Computed values

At the r2SCAN+U+rVV10 level, C10H18MnN4O10 (C2/m, No. 12) shows a local magnetic moment on Mn of 4.29 Bohr magnetons.
According to DFT (r2SCAN), Ba4Zn2In (R-3m) has a local magnetic moment on Zn of 0.17 Bohr magnetons and a local magnetic moment on In of -0.15 Bohr magnetons.
At the r2SCAN+U+rVV10 level, RbAg2MnBr6 (P1) shows a local magnetic moment on Mn of 4.47 Bohr magnetons.
At the r2SCAN+U level, Ba4FeTa10O30 (Imm2) shows a local magnetic moment on Fe of 3.53 Bohr magnetons.
At the r2SCAN+rVV10 level, BaEuMgAs2 (Cmc21) shows a local magnetic moment on Eu of 6.81 Bohr magnetons.
At the DFT (r2SCAN) level, Rh2FeSi (Cmcm, No. 63) shows a local magnetic moment on Rh of 0.40 Bohr magnetons and a local magnetic moment on Fe of 3.38 Bohr magnetons.
According to DFT (r2SCAN), Ca2NpIr3 (R-3m, No. 166) has a local magnetic moment on Ca of 0.04 Bohr magnetons, a local magnetic moment on Np of 2.62 Bohr magnetons and a local magnetic moment on Ir of -0.15 Bohr magnetons.
According to r2SCAN+rVV10, C12H20Ca2CuN6O22 (P-1, No. 2) has a local magnetic moment on Cu of 0.68 Bohr magnetons.
According to DFT (r2SCAN), Sc2Ni8P (Amm2, No. 38) has a local magnetic moment on Sc of -0.04 Bohr magnetons.
According to r2SCAN+U, CaTiSn(PO4)3 (R3c, No. 161) has a local magnetic moment on Ti of 0.71 Bohr magnetons.
According to r2SCAN+U, Gd2Cu(SeO3)4 (P2_1/c, No. 14) has a local magnetic moment on Gd of 6.90 Bohr magnetons and a local magnetic moment on Cu of -0.70 Bohr magnetons.
According to DFT (r2SCAN), TiTa2Nb (Fm-3m) has a local magnetic moment on Ti of 0.74 Bohr magnetons, a local magnetic moment on Ta of 0.18 Bohr magnetons and a local magnetic moment on Nb of -0.20 Bohr magnetons.
According to DFT (r2SCAN), EuMgSi (Pnma) has a local magnetic moment on Eu of 6.83 Bohr magnetons and a local magnetic moment on Si of -0.11 Bohr magnetons. Experiment gives it an ordered moment of 6.74 μB (for Eu, 5.5 K, neutron powder diffraction).
At the r2SCAN+U+rVV10 level, NaTlNiCl6 (P-31c, No. 163) shows a local magnetic moment on Ni of 1.69 Bohr magnetons and a local magnetic moment on Cl of 0.04 Bohr magnetons.
At the DFT (r2SCAN) level, Sr4MgRh3O12 (Im-3m, No. 229) shows a local magnetic moment on Rh of 1.00 Bohr magnetons.
At the r2SCAN+U level, BiNi2O4 (Fd-3m, No. 227) shows a local magnetic moment on Bi of -0.05 Bohr magnetons, a local magnetic moment on Ni of 1.65 Bohr magnetons and a local magnetic moment on O of -0.05 Bohr magnetons.
According to DFT (r2SCAN), LiRa2RuO6 (Fm-3m, No. 225) has a local magnetic moment on Ru of 0.56 Bohr magnetons.
At the r2SCAN+rVV10 level, Rb3La2CeS6 (C2/m, No. 12) shows a local magnetic moment on Ce of 0.99 Bohr magnetons.
At the r2SCAN+U level, SrZnNiF6 (P-31c, No. 163) shows a local magnetic moment on Ni of 1.75 Bohr magnetons and a local magnetic moment on F of 0.03 Bohr magnetons.
At the DFT (r2SCAN) level, Ca3EuN2I2 (Pm) shows a local magnetic moment on Eu of 6.67 Bohr magnetons.
According to DFT (r2SCAN), Mn2Co2NiRhGa2 (P-4m2, No. 115) has a local magnetic moment on Mn of 3.39 Bohr magnetons, a local magnetic moment on Ni of 0.52 Bohr magnetons, a local magnetic moment on Rh of 0.16 Bohr magnetons and a local magnetic moment on Ga of -0.07 Bohr magnetons.
According to r2SCAN+rVV10, C10H13Cl3N4Ni (Cc) has a local magnetic moment on Ni of 1.54 Bohr magnetons.
At the DFT (r2SCAN) level, CrAgAu6 (P4/mmm) shows a local magnetic moment on Cr of 3.87 Bohr magnetons.
According to DFT (r2SCAN), TiMn2Pt9 (P4/mmm, No. 123) has a local magnetic moment on Ti of -0.06 Bohr magnetons and a local magnetic moment on Mn of 4.10 Bohr magnetons.